Simulation summary

B2 RuAl [Pm-3m], +0.8% biaxial strain in the (001) plane by PBEsol → lowest optical phonon frequency at Γ (imaginary shown as negative) 313.8 cm-1, phonon-limited basal-plane resistivity at 300 K 6.986 μΩ·cm, c-axis resistivity due to electron-phonon scattering at 300 K 6.931 μΩ·cm, electron-phonon coupling strength λ 0.375, electron mean free path at 300 K 8.562 nm [lab value: unstrained RuAl (Pm-3m): resistivity 14.3 μΩ cm (polycrystal, 300 K, van der Pauw)]
Fe2YGdO6 [Pmc21] by r2SCAN+U → ρ_calc 6.54 g/cm3
AgNaSi [F-43m] by r2SCAN → magnetization M 0.00 μ_B/atom
AgLi3S2 [P42/mcm] by HSE06 → calculated direct gap Eg^dir 3.77 eV
Al4Co [I4/m] by LDA → DOS within ~0.2 eV of EF 0.448 states/eV per atom
CdBaAs [C2/m] by r2SCAN → enthalpy of formation -0.94 eV per atom
PtBaH6 [R-3m] by HSE06 → calculated direct gap Eg^dir 3.71 eV
rock-salt ScN, ε_[110] = -0.8%, uniaxial by LDA → calculated band gap 0.00 eV [lab value: unstrained ScN (Fm-3m): band gap 0.9 eV]
antifluorite Li2Te [Fm-3m], ε_[111] = -1.2%, uniaxial by PBE → calculated direct gap Eg,dir 3.121 eV
GaCaGe [P63/mmc] by r2SCAN → room-temperature resistivity 110.5 μΩ·cm
Ti2ZrHfO8 [C222], ε_[001] = +3.6%, uniaxial by PBEsol → volume 12.8 Å³/atom
Co2YB2 [I4/mmm] by r2SCAN → enthalpy of formation -0.53 eV per atom
TaCuRb2S4 [Fddd] by DD-r2SCANH with spin-orbit coupling → Eg^dir − Eg (DD-r2SCANH) 0.18 eV
NiFeO(PO4) [Pnma] by r2SCAN → enthalpy of formation -1.93 eV per atom
MnNi3Na3O8 [C2/m] by r2SCAN+U (remark: the magnetic order is undecided) → magnetization M 0.40 μ_B/atom
Cs2GeP2 [Ibam] by r2SCAN+rVV10 → volume 33.6 Å³/atom
YB6 [Pm-3m], at 5 GPa by LDA → DOS within ~0.2 eV of EF 0.118 states/eV per atom
AgLi2Si [F-43m] by PBEsol with the coupling to phonons → γ 3.30 mJ/(mol K²)
BaPbF4 [P4/mmm] by r2SCAN → volume 18.5 Å³/atom
ZnCuPS4 [I-4] by r2SCAN → enthalpy of formation -0.52 eV per atom
Mn2CaO4 [C2221] by r2SCAN+U+rVV10 → magnetization M 0.00 μ_B/atom
HgRaTeS [Cmc21] by r2SCAN with independent particles and vdW-DF-cx's gap, at long wavelengths → static birefringence Δn (IPA) 0.315, n(0) (IPA) 3.02
B1 ZrC by PBEsol → unit-cell parameter a 4.672 Å, ρ_calc 6.726 g/cm3, mean nearest-neighbor separation 2.336 Å, shortest center-to-vertex distance in the C coordination polyhedron 2.336 Å, maximum first-shell C–neighbour separation r_max 2.336 Å [lab value: a = 4.696 Å (cubic, 298 K), density 6.73 g/cm³ (cubic, 293 K)]
PtAgK2Cl6 [P21/c] by HSEsol → magnetization M 0.00 μ_B/atom